Computed values

r²SCAN predicts that orthorhombic Mo2C (remark: metallic, and in good metals electrons carry most of the heat) has a carrier thermal conductivity at 300 K according to the Wiedemann–Franz law of 22 W m⁻¹ K⁻¹, a Pugh's ratio B/G of 1.96, a compressional wave velocity of 7.54 km/s, a transverse acoustic velocity of 4.15 km/s, a mean sound speed of 4.63 km/s, a characteristic Debye temperature Θ of 595 K and a minimum lattice thermal conductivity of 1.6 W m⁻¹ K⁻¹. Measurements on Mo2C (Pbcn) find a longitudinal speed of sound of 6.906 km/s (polycrystal, ultrasonic pulse-echo), a transverse speed of sound of 3.905 km/s (polycrystal, ultrasonic pulse-echo), a mean speed of sound of 4.343 km/s (polycrystal, ultrasonic pulse-echo) and a Debye temperature of 473 K (α-Mo2C, orthorhombic, carbon ordered, calorimetric).

r²SCAN gives cubic TiFePtGa (F-43m, cubic) a Ti 3d PDOS at EF (states/eV/Ti atom) of 0.38, a Fe 3d PDOS at EF (states/eV/Fe atom) of 0.53, a Pt 5d PDOS at EF (states/eV/Pt atom) of 0.15, a Ga 4s PDOS at EF (states/eV/Ga atom) of 0.018 and a Ga 4p PDOS at EF (states/eV/Ga atom) of 0.14.

r2SCAN with spin–orbit coupling gives rhombohedral Cu3VSeS3 (R3m, rhombohedral) (remark: The undoped crystal's own electrons and holes change the coefficient by 10 μV/K or more up to 10¹⁸ per cm³ at 900 K, and the second set's often at heavier doping and lower temperature too. Those values hang on the gap, and on giving electrons and holes the same relaxation time. r2SCAN usually makes a gap too narrow. HSE06 gives these bands a gap of 1.88 eV) an intrinsic a-axis conductivity normalised by the relaxation time τ at 600 K of 0.00032 ×10¹⁸ per Ω m s, an intrinsic a-axis conductivity normalised by the relaxation time τ at 900 K of 0.022 ×10¹⁸ per Ω m s, an intrinsic c-axis conductivity normalised by the relaxation time τ at 600 K of 0.00031 ×10¹⁸ per Ω m s and an intrinsic c-axis conductivity normalised by the relaxation time τ at 900 K of 0.021 ×10¹⁸ per Ω m s.

r²SCAN predicts that orthorhombic BaHf2CuAs4 (Cmcm, orthorhombic) has a spectral reflectance R(λ) at 450 nm of 44 %, a spectral reflectance R(λ) at 550 nm of 47 %, a spectral reflectance R(λ) at 633 nm of 44 % and a spectral reflectance R(λ) at 650 nm of 45 %.

N12-SX predicts that cubic IrAl2 (Fm-3m, cubic) has a theoretical energy band gap of 0.00 eV.

MACE-MPA-0 (machine-learned potential) gives NdCuGa3 (I4mm) a formation energy per atom of -0.54 eV atom⁻¹.

r2SCAN+rVV10 gives orthorhombic Li3Mg2Cu3Ge2Si (Imm2, orthorhombic) a smallest principal plasma frequency ħω_p of 5.11 eV, a ratio of the second-largest to the largest principal plasma energy of 0.98 and a planar-surface αs of 41 %.

revPBE0 gives stannite Cu2CdSnS4 (I-42m) (at 6 GPa) a theoretical energy band gap of 2.05 eV. In the lab, Cu2CdSnS4 (I-42m) at ambient pressure shows a band gap of 1.38 eV.